Simulation summary

At the DFT-r2SCAN level, hexagonal EuAuAs (P6<sub>3</sub>/mmc) shows a spontaneous magnetization of 1.15 T and a spin polarization at the Fermi level of 84 %. When it is measured, the saturation moment per atom is 2.167 μB (in a saturating field, in the basal plane, 2 K, magnetisation isotherm).

At the DFT-r2SCAN level, tetragonal Sc<sub>2</sub>MgAg (P4/mmm) shows a compression modulus of 64 GPa.

According to r2SCAN+rVV10 with HSE06 band edges, H vacancy in C6H3Cl2OTl (P21/c) (site 4e at 0.14 0.68 0.57) has a ZPL energy for electron capture by the 0 charge state of 2.27 eV, a reorganisation energy λ for electron capture by a centre of charge 0 of 0.85 eV, a mean phonon energy E<sub>ph</sub> for capture of an electron by the 0 charge state of 82 meV, a vertical emission energy for radiative electron capture by the 0 state of 1.42 eV and a free-to-bound emission linewidth at 300 K (electron capture in charge state 0) of 0.65 eV.

At the r2SCAN+rVV10 with HSE06 band edges level, a BaHCl(001) [P4/nmm]/CuGaTe<sub>2</sub>(110) [I-42d] junction shows a ΔE<sub>v</sub> (BaHCl relative to CuGaTe<sub>2</sub>) of -1.42 eV and a ΔE<sub>c</sub> (BaHCl relative to CuGaTe<sub>2</sub>) of 1.81 eV.

At the DFT-HSE06 level, a random alloy of CuAl0.5Ga0.5Se2 (I-42d) shows a bandgap calculated with spin–orbit coupling (SOC) of 1.73 eV and a computed band-gap bowing of 0.26 eV. In experiments on undoped CuAl0.5Ga0.5Se2 (alloy), the band gap is 2.21 eV (single crystal, 10 K, from A exciton series, wavelength-modulated reflectivity).

According to DFT-r2SCAN, rhombohedral Sr<sub>3</sub>EuRhO<sub>6</sub> (R-3c) (at 600 K) has a force from third-order IFCs as % of that from second-order IFCs at classical thermal displacements of 21, a 100 × τ<sub>4ph</sub>⁻¹/τ<sub>total</sub>⁻¹ for heat-carrying modes of 9 and a percentage of lattice thermal conductivity from wave-like tunnelling of 21.

According to DFT-HSE06, a chemically disordered alloy of Ge<sub>0.973</sub>C<sub>0.027</sub> (Fd-3m) has a computed E<sub>g</sub> of 0.59 eV.

According to DFT-r2SCAN, non-crystalline B<sub>7</sub>Co<sub>81</sub>Sc<sub>12</sub> (remark: a learned potential made the glass) has a phonon heat capacity C<sub>v</sub>(100 K) in the harmonic approximation of 0.247 J g⁻¹ K⁻¹, a phonon heat capacity C<sub>v</sub>(150 K) in the harmonic approximation of 0.333 J g⁻¹ K⁻¹, a phonon heat capacity C<sub>v</sub>(200 K) in the harmonic approximation of 0.379 J g⁻¹ K⁻¹, a phonon heat capacity C<sub>v</sub>(250 K) in the harmonic approximation of 0.405 J g⁻¹ K⁻¹, a phonon heat capacity C<sub>v</sub>(300 K) in the harmonic approximation of 0.421 J g⁻¹ K⁻¹ and a phonon heat capacity C<sub>v</sub>(400 K) in the harmonic approximation of 0.438 J g⁻¹ K⁻¹.